Simulation summary

Sc5Pb3 [P63/mcm], no spin by r2SCAN+rVV10 → ΔEf -0.6 eV per atom; vs experimental value: Sc5Pb3 (P63/mcm): formation enthalpy -490.4 kJ/mol (high-temperature direct synthesis calorimetry)